Calculated properties

tetragonal SnGe₂SiSe₈ [P4̄, no. 81] was studied in LDA, where its cell volume per atom equals 26.0 Å3/atom.

Within r²SCAN shifted to the HSE06 gap, monoclinic Ga₂Se₂S [Cc, no. 9] is found to have a long-wavelength refractive index of 2.48, an electronic contribution to the dielectric constant of 6.17, a RI at 589 nm of 2.65, a Δn(λ → ∞) of 0.035, a refractive-index anisotropy at 589 nm of 0.047 and a lowest photon energy with direct absorption coefficient α_dir ≥ 1 μm⁻¹ of 2.73 eV.

Within HSE06, trigonal InAl₅SbAs₅ [P3m1, no. 156] (at a pressure of 4 GPa) is found to have a computed electronic band gap of 1.43 eV.

Within r²SCAN, monoclinic SrIn₂O₄ [C2/m, no. 12] is found to have a computed electronic band gap of 1.33 eV. Measurements on SrIn2O4 (Pnma) find an optical gap of 3.8 eV (from a Tauc plot, at an unstated temperature, by diffuse reflectance, on a powder).